Simulation summary

Formula & Space group & System & Functional & Remark & Result & observed \\
\hline
tetragonal CuNi2MnN & P4/mmm & - & r2SCAN & - & mean interband ε2 from 800 to 2500 nm 28 & - \\
hexagonal NbCrBa2O6 & P6_3/mmc & (10-10) face, terminated by 2 O, with a half-occupied layer of Ba2Cr4O2 and 4 O beneath, from the bulk band edges & HSE06 & - & surface electron affinity 2.1 eV & - \\
orthorhombic PdHoAs & Pnma & - & r2SCAN & - & density 10.13 g/cm³; energy above competing phases 3 meV/atom; states at Fermi level 0.02 per eV per atom & - \\
tetragonal NiIrTiGe & I-4m2 & - & PET-OMat-S (machine-learned potential) & - & shear modulus (Hill average) 53.56 GPa; Young's modulus (Hill average) 147.4 GPa; elastic constant C11 232.3 GPa; elastic constant C12 198.0 GPa; elastic constant C13 158.4 GPa; elastic constant C33 299.0 GPa & - \\
tetragonal PdFe5 & P4/nmm & - & r2SCAN & the magnetic order is undecided & net moment 0.0 μB/atom & - \\
BaTe(100) covered by InGa3N4(010) [wurtzite (11-20)] & - & - & r²SCAN+rVV10 with HSE06 band edges & - & valence offset (film less substrate) -1.01 eV; conduction offset (film less substrate) -0.87 eV & - \\
hexagonal TlPdLa & P-62m & - & r2SCAN & - & rms displacement along one axis at 298 K (La) 0.100 Å; rms displacement along one axis at 298 K (Pd) 0.112 Å; rms displacement along one axis at 298 K (Tl) 0.104 Å & - \\
orthorhombic perovskite ScTbO3 & - & - & r2SCAN & - & electronic permittivity 4.39; ionic permittivity 20.2; refractive index 2.10; birefringence 0.057; reflectance below the gap 0.125; electronic polarisability 7.80 Å³ per formula unit & electronic permittivity = 4.2 (single crystal, oscillator fit of polarized infrared reflectivity); ScTbO3 (Pnma): refractive index = 2.11 (film, ellipsometry at 400 nm) \\